SnLiNaO3 (space group C2/m, monoclinic); DFT-r2SCAN; electron density of states mass: 0.39 m_e; effective density of conduction states at 300 K: 6.2e+18 per cm³; distance to the next conduction band: 3.55 eV; hole mass: 5.9 m_e; hole density of states mass: 18 m_e; effective density of valence states at 300 K: 1.8e+21 per cm³
Sr2AgP2O8 (space group C2/m, monoclinic), at T = 300 K; DFT-r2SCAN; median free path (heat carriers): 12 nm; median speed (heat carriers): 2.5 km/s; median lifetime (heat carriers): 4.8 ps
Mn3Tl2CsCl9 (space group R-3m, rhombohedral); r²SCAN+U+rVV10; calculated band gap: 3.9 eV
Sr(OH)2 (space group Pnma), H vacancy, site 4c at 0.41 0.25 0.19; r²SCAN with HSE06 band edges; transition level above valence band (+1/0): 1.68 eV; transition level below conduction band (+1/0): 4.24 eV; transition level above valence band (0/-1): 2.37 eV; transition level below conduction band (0/-1): 3.54 eV
ZnPd6Sc5 (space group Immm, orthorhombic); DFT-r2SCAN; bulk modulus: 122 GPa
Au8Mg2Ge (space group Immm, orthorhombic); DFT-r2SCAN; calculated band gap with spin-orbit coupling: 0.00 eV
Cd2MgAs2 (space group P-3m1, trigonal); DFT-r2SCAN; electron density of states mass: 0.41 m_e; effective density of conduction states at 300 K: 6.5e+18 per cm³; distance to the next conduction band: 1.05 eV; hole mass: 0.55 m_e; hole density of states mass: 1.6 m_e; effective density of valence states at 300 K: 4.9e+19 per cm³
Sn2BaO3 (space group Imma, orthorhombic), (1 0 0) surface, film thickness 9.2 Å; DFT-HSE06; calculated band gap: 1.6 eV
Sn3VS7Se (space group P3m1, trigonal), biaxially strained by -2% in the (0001) plane; HSE06+D3(BJ); magnetic moment: 0.1 μB/atom
KCuMgSiS4 (space group Pc); DFT-r2SCAN; electronic permittivity by r2SCAN: 4.70
CaRh6As4 (space group P-6m2); DFT-r2SCAN; mean on site force constant (Ca): 87 N/m; mean on site force constant (Rh): 150 N/m; mean on site force constant (As): 177 N/m
KSb4F13 (space group I4/m, tetragonal), CB electrons; HSE06+SOC; Seebeck coefficient at 300 K (doping 1e+18 per cm³): -615 μV/K; Seebeck coefficient at 300 K (doping 1e+19 per cm³): -418 μV/K; Seebeck coefficient at 300 K (doping 1e+20 per cm³): -228 μV/K; Seebeck coefficient at 300 K (doping 1e+21 per cm³): -76 μV/K
Al2GaN2P (space group Cm, monoclinic); DFT-HSE06; density of states within about 0.4 eV of the Fermi level: 0.041 states/eV per atom
Ca4As2S (space group I-42d, tetragonal); DFT-r2SCAN; strongest Raman line: 232 cm-1; strongest Raman line percent of area: 39; strongest Raman line efficiency: 810 ×10⁻⁹ per cm per sr; total Raman efficiency: 2100 ×10⁻⁹ per cm per sr; mean electronic permittivity: 7.20
Ba2SnOF6 (space group Cc); DFT-r2SCAN; electron Frohlich coupling: 4.75; electron polaron binding: 200 meV; electron polaron mass: 2.4 m_e; hole Frohlich coupling: 13.7; mean longitudinal polar phonon: 39 meV
ThZn2Ca2Si3O12 (space group I41/acd, tetragonal); a hybrid's calculation of manganese's light (HSE06 ΔSCF on r²SCAN+U's structure, scaled to measurement); energy of Mn²⁺'s emission: 1.6 eV
CaAsP (space group C2), at 300 K; DFT-r2SCAN; frequency below which heat is carried (50%): 60 cm-1; frequency below which heat is carried (90%): 124 cm-1
MoW2TaAs4 (space group Amm2, orthorhombic); DFT-r2SCAN; volume: 16 Å³/atom
Sn4Ag2Sc3 (space group C2/m, monoclinic); DFT-r2SCAN (remark: metallic, and in good metals electrons carry most of the heat); bulk over shear modulus: 2.15; longitudinal sound speed: 3.97 km/s; transverse sound speed: 2.13 km/s; mean sound speed: 2.38 km/s; Debye temperature: 249 K; minimum lattice thermal conductivity: 0.57 W/(m K)
TcTl2RbBr8 (space group P2/m, monoclinic); r²SCAN+rVV10; energy above hull: 103 meV/atom; cohesive energy: 2.88 eV/atom; density: 5.18 g/cm³; formation energy with spin-orbit coupling: -0.849 eV/atom
BaZnO2 (space group Pnma), (100) surface, 11.9 Å film; DFT-r2SCAN; surface ionization energy: 3.1 eV
Ru2NdP2 (space group I4/mmm, tetragonal), (0 0 1) surface, top layer a half layer of Nd, then P; DFT-r2SCAN; tensile surface stress averaged over directions: 0.3 N/m
AuAg3La2Si4 (space group C222, orthorhombic), at 4.5 GPa; DFT-HSE06; lowest optical phonon at the zone centre (negative if imaginary): 80.37 cm⁻¹
In6YLa5 (space group Immm, orthorhombic); DFT-r2SCAN; field gradient Vzz (Y): -1.33 ×10²¹ V/m²; field gradient's asymmetry (Y): 0.05